First-principles data

compound & space group & case & theory & remark & result & experiment \\
\hline
CoAl4B2O10 & #14 & - & r2SCAN+U & - & nearest neighbours (B–O) 1.44 Å; nearest neighbours (Al–O) 1.81 Å; nearest neighbours (Co–O) 2.01 Å & - \\
TiNH & F-43m & +3% shear strain between [001] and [110] & PET-OMat-S (machine-learned potential) & - & lowest optical phonon at the zone centre (negative if imaginary) 310.3 cm⁻¹ & - \\
Sc2Ru3Zn & #166 & - & r2SCAN & metallic, and in good metals electrons carry most of the heat & bulk over shear modulus 3.22; longitudinal sound speed 5.45 km/s; transverse sound speed 2.55 km/s; mean sound speed 2.87 km/s; Debye temperature 338 K; minimum lattice thermal conductivity 0.92 W/(m K) & - \\
Sc3Ir5B2 & P4/mbm & - & r2SCAN & - & nearest neighbours (Ir–B) 2.18 Å; nearest neighbours (Sc–Ir) 2.71 Å; nearest neighbours (Sc–B) 2.72 Å & - \\
Mn2AuS3 & #72 & - & r2SCAN & - & net moment 0.0 μB per atom & - \\
K2Mg(SeO4)2·6H2O & P21/c & - & r2SCAN & - & elastic constant (C11) 35.8 GPa; elastic constant (C12) 18.2 GPa; elastic constant (C13) 21.1 GPa; elastic constant (C22) 39.1 GPa; elastic constant (C23) 14.7 GPa; elastic constant (C33) 48.4 GPa & - \\
V5S2Se4Te4 & #156 & - & rev-vdW-DF2 & - & density of states within about 0.4 eV of the Fermi level 0.783 states/eV per atom; spin polarisation near the Fermi level 20.58 %; largest spin moment on one atom 1.025 μB & - \\
UNb2O7 & #63 & - & r2SCAN+U & - & electrons per atom (filled shells, U 6d) 1.3; band centre from the Fermi level (filled shells, U 6d) -5.86 eV; electrons per atom (filled shells, U 5f) 2.6; band centre from the Fermi level (filled shells, U 5f) -1.92 eV; electrons per atom (filled shells, Nb 4d) 2.5; band centre from the Fermi level (filled shells, Nb 4d) -6.42 eV & - \\
NbCoCuGa & F-43m & - & r2SCAN & - & calculated band gap 0.2 eV & - \\
BaPtF6 & #166 & (11-20) surface plane, top layer 2 F, then BaPtF2 & r2SCAN & - & outer atoms move out from slab middle (F) 0.01 Å & - \\
MnP-type IrSi & - & (010) surface plane, 9.7 Å film & r2SCAN & - & mean distance to the nearest neighbour 2.345 Å; distance between the film's outermost nuclei 7.934 Å; shortest distance between two atoms 2.307 Å & - \\
NaPbSeF & P4/nmm & - & HSE06 & - & calculated band gap 2.3 eV & - \\
Y4O4S3 & #38 & (013) surface plane & r2SCAN+rVV10 & - & surface energy 1.1 J/m² & - \\
gamma-CaSO4 & #181 & - & r2SCAN & - & shear modulus 37.4 GPa; Young's modulus 94.4 GPa; Poisson ratio 0.26; density 2.55 g/cm³; hydrostatic bulk modulus 65.5 GPa; universal anisotropy index 0.14 & density 2.58 g/cm³ (α-CaSO4 III (soluble anhydrite)); CaSO4 (Cmcm): bulk modulus 54.9 GPa (295 K, Voigt-Reuss-Hill average of measured elastic constants); CaSO4 (anhydrite, Cmcm): shear modulus 29.1 GPa, Young's modulus 79 GPa, Poisson's ratio 0.28 (isotropic polycrystalline average) \\
MgNi2O4 & #10 & - & r2SCAN+U & - & energy of formation -1.6 eV per atom & - \\
CsTlFeCrVO5(PO4) & #12 & - & r2SCAN+U & - & gain of a spin spiral over the lowest collinear order 0.7 meV per magnetic atom; twist of the spin spiral 298 ° per nm; period of the spin spiral 12 Å; angle from collinear of the spiral's nearest spins that turn 86 ° & - \\
Ca3SiO & Imma & - & LDA & - & energy of formation -1.8 eV per atom & - \\
cubic Al (100)/orthorhombic Ag2SiO3 (001) & - & - & r2SCAN+rVV10 with HSE06 band edges & this method failed a lab check: a barrier's change between two metals on one substrate & electron barrier 0.158 eV; hole barrier 1.86 eV & - \\
CsSnMoF6 & #74 & - & r2SCAN+U & - & mean electron mass 1.10 electron masses & - \\
La2ZnRhO6 & P21/c & (001) surface, ending in 2 O over ZnRh & r2SCAN & - & work function 5.2 eV & - \\
Sc6Sn2C & #225 & - & r2SCAN & - & Poisson's ratio (Hill average) 0.254; longitudinal speed of sound in a polycrystal 5.587 km/s; transverse speed of sound in a polycrystal 3.209 km/s; elastic Debye temperature 386.6 K & - \\
Y3Ru2Ge4 & #12 & (010) surface plane, 8.6 Å film & N12 & - & work function 3.5 eV & - \\
AsOF3 & P1 & - & r2SCAN+rVV10 & without LO-TO splitting & top optical phonon 905 cm⁻¹ & - \\
Rb2Pu(BO3)2 & #166 & - & r2SCAN+U & - & electrons per atom (filled shells, B 2p) 1.0; band centre from the valence band top (filled shells, B 2p) -4.75 eV; electrons per atom (filled shells, O 2p) 4.9; band centre from the valence band top (filled shells, O 2p) -3.14 eV & - \\
LaIr3Sn2 & #191 & Ir-193 Mossbauer data & r2SCAN & - & isomer shift against Ir metal (Ir) -0.87 mm/s & - \\
Cu15Si4 & I-43d & - & r2SCAN & without LO-TO splitting & top optical phonon 330 cm⁻¹ & - \\
Mn3Cr2Nb(PO4)6 & #1 & - & r2SCAN+U shifted to the HSE06 gap & - & refractive index at long wavelengths 2.03; electronic permittivity 4.11; refractive index at 589 nm 1.55; birefringence at long wavelengths 0.225; birefringence at 589 nm 0.565; onset of direct absorption at 1 per μm 1.51 eV & - \\
Zn3SSe2 & #156 & - & r2SCAN & - & lattice constant a 3.936 Å; lattice constant c 19.39 Å & - \\
SrZn2Al5 & #71 & - & r2SCAN & - & shear modulus 39.0 GPa; Young's modulus 97.8 GPa; Poisson ratio 0.25; density 3.84 g/cm³; hydrostatic bulk modulus 63.9 GPa; universal anisotropy index 0.71 & - \\
NaTl3Cu4Te2O12 & #12 & at 300 K & r2SCAN & - & lattice thermal conductivity (a) 0.38 W/(m K); lattice thermal conductivity (b) 0.90 W/(m K); lattice thermal conductivity (c) 1.2 W/(m K) & - \\
ZnPo & F-43m & - & HSE06+D3 & - & calculated band gap 0.6 eV & - \\
Rb2GdScO4 & #13 & - & r2SCAN & - & volume 16 Å³ per atom & - \\